r2SCAN+rVV10 with HSE06 band edges gives hydrogen in an interstitial position in Cu2MoSe4 (P-42m) (remark: further charges may be stable) an unpaired-spin count for q = +1 of 0.00 and an unpaired-spin count for q = 0 of 1.
HSE06 gives ordered Mg0.2Cd0.2Zn0.6Te (Imm2) a calculated largest Eg near the Fermi energy of 2.130 eV and a calculated E_LUMO − E_HOMO of 2.130 eV.
As measured, SrPbO3 (Pnma) has a band gap of 1.76 eV (optical). MS-B86bl gives SrPbO3 (R-3c) a calculated energy band gap of 0.5 eV.
r2SCAN+rVV10 gives Ba3Pd4Sb4 (Pmmm) a plasma energy of 3.09 eV, a Fermi-surface rms average of vF of 5.65 ×10⁵ m/s, an interconnect figure of merit ρλ of 30.6 ×10⁻¹⁶ Ω m², a lowest plasma frequency ωp of 2.84 eV, a max. plasma freq. of 3.36 eV and a ρλ product along the best axis of 26.5 ×10⁻¹⁶ Ω m².
r2SCAN predicts that Y3Ni2Ge2 (Immm) has an elastic stiffness constant C11 of 170 GPa, an elastic stiffness constant C12 of 57.7 GPa, an elastic stiffness constant C13 of 66.6 GPa, an elastic stiffness constant C22 of 129 GPa, an elastic stiffness constant C23 of 68.7 GPa and an elastic stiffness constant C33 of 147 GPa.
r2SCAN+rVV10 predicts that Zr0.52Al0.24Si0.19Hf0.05O1.02N0.57 glass (remark: a learned potential made the glass) has a high-frequency relative permittivity (ε∞) of 4.85 and a static relative permittivity of 18.6.
MACE-MPA-0 (machine-learned potential) gives Ag3CuCl4 (I-42m) ((100)-plane biaxial strain: +2.4%) a lowest optical phonon frequency at Γ (imaginary shown as negative) of 30.39 cm⁻¹.
LDA gives Co2TaSi2 (I4/mmm) a formation energy from the elements of -0.6 eV/atom.
r2SCAN+rVV10 predicts that PtPS4 (P-1) has a main component Vzz of the EFG tensor at P of -1.74 ×10²¹ V/m² and an electric field gradient asymmetry η at the phosphorus nucleus of 0.24.
r2SCAN predicts that Ni3InSn5 (P6/mmm) has a width of the photon-energy range with hyperbolic dispersion of 0.00 eV and an average interband contribution to Im(ε) in the 800–2500 nm range of 55.
r2SCAN gives Ba2AgIrO6 (Fm-3m) an O 2p orbital occupancy per atom of 5.0 and an oxygen 2p band centre (filled states only, Fermi level at zero) of -2.75 eV.
r2SCAN predicts that Gd5Pb3 (P63/mcm) has a N(EF) with SOC of 0.33 per eV per atom.
LDA predicts that Mg24CSe23 (R3) has a maximum local spin moment of 0.669 Bohr magnetons.
HSE06 predicts that a titanium atom occupying a silicon site in N57.14Si42.86 glass (site-averaged) (remark: this method failed its lab check in oxides; a learned potential made the glass; only 1 of 6 sites gave a value) has a U_eff = E(q+1) + E(q−1) − 2E(q) at q = -1 of 0.28 eV.
r2SCAN+rVV10 predicts that Cs2LiVS4 (Fddd) has a formation energy from the elements of -1.4 eV/atom.
r2SCAN gives Zr2TaMo3 (R-3m) an ε′(633 nm) of 1.6 and an absorptive part ε2 of the complex permittivity for 633 nm light of 38.